First-principles data

Compound & Space group & Case & expt. & Functional & Remark & Result \\
\hline
ScRh$_3$ & Pm-3m, cubic & - & a = 3.898 Å (ordered Cu3Au type) & HSEsol & - & unit-cell parameter a 3.849 Å \\
ordered CdSe$_{0.25}$Te$_{0.75}$ & Pm, monoclinic & (001) plane strained biaxially by -1.5% & - & HSE06 & - & unit-cell parameter a 7.358 Å; unit-cell edge length b 4.496 Å; unit cell dimension c 8.025 Å; volumetric mass density 5.701 g cm⁻³; mean nearest-neighbor separation 2.740 Å; minimum first-shell coordination distance d$_{min}$ of Te 2.802 Å \\
calcium tantalum oxynitride & Pmc2$_1$, orthorhombic & - & - & PBEsol & - & unit-cell parameter a 7.760 Å; unit-cell edge length b 5.534 Å; unit cell dimension c 5.646 Å \\
K$_2$CuNbS$_4$ & Fddd, orthorhombic & - & a = 5.585, b = 13.132, c = 23.126 Å (diffraction, on the paper's own axes) & PBE0 & - & unit-cell parameter a 5.577 Å; unit-cell edge length b 13.339 Å; unit cell dimension c 23.403 Å \\
Ta$_5$Nb$_3$C$_2$N$_2$ & P3m1, trigonal & Sb$_\text{Nb}$ center (site 1 of 3), on 1 of 12 sublattice sites & - & r2SCAN & - & unit-cell parameter a 3.107 Å; unit cell dimension c 19.77 Å; average of the 3 shortest interatomic distances from the doping site 2.548 Å; relative change in volume per atom 0.585 % \\
lithium metagallate & Pna2$_1$, orthorhombic & - & a = 5.406, c = 5.013 Å (on the paper's own axes) & B3LYP & - & unit-cell parameter a 5.439 Å; unit-cell edge length b 6.387 Å; unit cell dimension c 5.061 Å \\
SmBiW2O9 & Pnma & - & a = 32.38, b = 5.664, c = 3.996 Å (293 K, diffraction, on the paper's own axes) & r2SCAN0 & - & unit-cell parameter a 32.251 Å; unit-cell edge length b 5.637 Å; unit cell dimension c 3.992 Å \\
CO2 & P42/mnm & at 1 GPa & - & HSE06+D3 & doubtful: two programs disagree under rVV10 & unit-cell parameter a 4.188 Å; relative volume change -9.595 % \\
Tl$_2$InTiCl$_6$ & R-3, rhombohedral & Pt$_\text{Ti}$ center, on 1 of 4 sublattice sites & - & r2SCAN & - & unit-cell parameter a 7.703 Å; unit cell dimension c 17.08 Å; average of the 6 shortest interatomic distances from the doping site 2.462 Å; relative change in volume per atom -0.520 % \\
Ti3Pt & Pm-3n & Y substituting for Pt, 1 in 8 & - & r2SCAN & - & unit-cell parameter a 5.077 Å; average of the 12 shortest interatomic distances from the doping site 2.986 Å; relative change in volume per atom 3.100 % \\
AgCu$_2$I$_4$ & P-42m, tetragonal & (110) plane strained biaxially by +1% & - & r2SCAN & - & unit-cell parameter a 5.991 Å; unit cell dimension c 6.422 Å; volumetric mass density 5.351 g cm⁻³; mean nearest-neighbor separation 2.625 Å; minimum first-shell coordination distance d$_{min}$ of I 2.593 Å; maximum first-shell bond length around iodine 2.803 Å \\
AlB2-type ScZn$_2$ & - & (0001) plane strained biaxially by -3% & - & r2SCAN & - & unit-cell parameter a 4.178 Å; unit cell dimension c 3.269 Å; volumetric mass density 5.905 g cm⁻³; mean nearest-neighbor separation 2.579 Å; minimum first-shell coordination distance d$_{min}$ of Zn 2.412 Å; maximum first-shell bond length around zinc 2.412 Å \\
1T-iron diiodide & - & - & a = 4.048, c = 6.764 Å (CdI2 type) & r2SCAN & - & unit-cell parameter a 4.069 Å; unit cell dimension c 7.056 Å \\
La$_5$Zn$_2$Sn & I4/mcm, tetragonal & Cu$_\text{Zn}$ center, on 1 of 8 sublattice sites & - & r2SCAN & - & unit-cell parameter a 8.597 Å; unit cell dimension c 13.27 Å; average of the 9 shortest interatomic distances from the doping site 3.189 Å; relative change in volume per atom -0.499 % \\
In4NPAs2 & P-42m & Si substituting for As, 1 in 8 & - & r2SCAN & - & unit-cell parameter a 5.748 Å; unit cell dimension c 5.821 Å; average of the 4 shortest interatomic distances from the doping site 2.575 Å; relative change in volume per atom -0.122 % \\
Ga$_3$NAs$_2$ & P3m1, trigonal & - & - & r2SCAN & - & unit-cell parameter a 3.757 Å; unit cell dimension c 9.228 Å; volumetric mass density 5.492 g cm⁻³; mean nearest-neighbor separation 2.203 Å; minimum first-shell coordination distance d$_{min}$ of Ga 1.944 Å; maximum first-shell bond length around gallium 2.441 Å \\
HfSe & I4$_1$md, tetragonal & I$_\text{Se}$ center, on 1 of 18 sublattice sites & - & r2SCAN & - & unit-cell parameter a 3.569 Å; unit cell dimension c 12.30 Å; average of the 6 shortest interatomic distances from the doping site 2.822 Å; relative change in volume per atom 1.208 % \\
Y$_3$Au$_2$Zn$_3$ & Cmcm, orthorhombic & - & - & r2SCAN & - & unit-cell parameter a 4.453 Å; unit-cell edge length b 10.42 Å; unit cell dimension c 14.69 Å; volumetric mass density 8.352 g cm⁻³; mean nearest-neighbor separation 2.747 Å; shortest interatomic distance 2.520 Å \\
Ti$_6$ZnBi & P-6m2, hexagonal & - & - & r2SCAN & - & unit-cell parameter a 5.824 Å; unit cell dimension c 4.744 Å \\
paraelectric caesium dihydrogen phosphate & - & - & a = 7.912, b = 6.383, c = 4.882 Å (295 K, on the paper's own axes) & PBE0 & - & unit-cell parameter a 4.933 Å; unit-cell edge length b 6.401 Å; unit cell dimension c 8.052 Å; unit-cell angle β 109.19 ° \\
In$_2$Al$_2$PAs$_3$ & P-4m2, tetragonal & (110) plane strained biaxially by +1% & - & HSE06 & - & unit-cell parameter a 4.128 Å; unit cell dimension c 11.81 Å; volumetric mass density 4.453 g cm⁻³; mean nearest-neighbor separation 2.510 Å; minimum first-shell coordination distance d$_{min}$ of P 2.556 Å; maximum first-shell bond length around phosphorus 2.556 Å \\
TaVO$_5$ & Pnma, orthorhombic & - & a = 11.86, b = 5.516, c = 6.928 Å (diffraction, on the paper's own axes) & r2SCAN & - & unit-cell parameter a 11.91 Å; unit-cell edge length b 5.560 Å; unit cell dimension c 6.985 Å \\
Hf$_2$TiTe$_6$ & R-3, rhombohedral & - & - & r2SCAN+rVV10 & - & unit-cell parameter a 6.777 Å; unit cell dimension c 20.15 Å; volumetric mass density 7.274 g cm⁻³; mean nearest-neighbor separation 2.816 Å \\
GdPd & Cmcm, orthorhombic & - & a = 3.736, b = 10.55, c = 4.548 Å (diffraction, on the paper's own axes) & BLYP & - & unit-cell parameter a 3.897 Å; unit-cell edge length b 10.975 Å; unit cell dimension c 4.580 Å \\
ordered Si$_{0.5}$Ge$_{0.375}$Sn$_{0.125}$ & Pmm2, orthorhombic & (010) plane strained biaxially by +3% & - & r2SCAN & - & unit-cell parameter a 4.122 Å; unit-cell edge length b 7.926 Å; unit cell dimension c 5.824 Å; volumetric mass density 3.918 g cm⁻³; mean nearest-neighbor separation 2.449 Å; minimum first-shell coordination distance d$_{min}$ of Sn 2.595 Å \\
CaRhSi & P4/nmm, tetragonal & - & - & r2SCAN & - & unit-cell parameter a 4.112 Å; unit cell dimension c 6.928 Å; volumetric mass density 4.849 g cm⁻³; mean nearest-neighbor separation 2.637 Å \\
BaSiO3 & R-3m & Ni substituting for Si (site 1 of 2), 8.33% Ni & - & HSE06 & - & unit-cell parameter a 5.532 Å; unit cell dimension c 20.02 Å; average of the 6 shortest interatomic distances from the doping site 1.848 Å; relative change in volume per atom 0.300 % \\
V$_2$Al$_3$ & C2/m, monoclinic & - & - & r2SCAN & - & unit-cell parameter a 9.147 Å; unit-cell edge length b 3.377 Å; unit cell dimension c 6.427 Å \\
neptunium hexaboride & P4/mmm, tetragonal & - & - & PBEsol & - & unit-cell parameter a 4.054 Å; unit cell dimension c 4.056 Å; volumetric mass density 7.522 g cm⁻³; mean nearest-neighbor separation 1.799 Å \\
PdAgO$_2$ & Pmmm, orthorhombic & (001) plane strained biaxially by +1% & - & r2SCAN & - & unit-cell parameter a 3.028 Å; unit-cell edge length b 3.389 Å; unit cell dimension c 5.368 Å; volumetric mass density 7.426 g cm⁻³; mean nearest-neighbor separation 2.051 Å; minimum first-shell coordination distance d$_{min}$ of Pd 2.011 Å \\
ordered Hf$_{1.5}$Zr$_{0.5}$C & Pm, monoclinic & uniaxially strained by -2% along [010] & - & r2SCAN & - & unit-cell parameter a 5.673 Å; unit-cell edge length b 3.225 Å; unit cell dimension c 5.746 Å; volumetric mass density 11.01 g cm⁻³; mean nearest-neighbor separation 2.250 Å; minimum first-shell coordination distance d$_{min}$ of Zr 2.293 Å \\
MgScAg$_2$F$_7$ & Imm2, orthorhombic & Cl$_\text{F}$ center (site 1 of 6), on 1 of 28 sublattice sites & - & HSE06 & - & unit-cell parameter a 7.719 Å; unit-cell edge length b 10.49 Å; unit cell dimension c 7.858 Å; average of the 2 shortest interatomic distances from the doping site 2.624 Å; relative change in volume per atom 2.128 % \\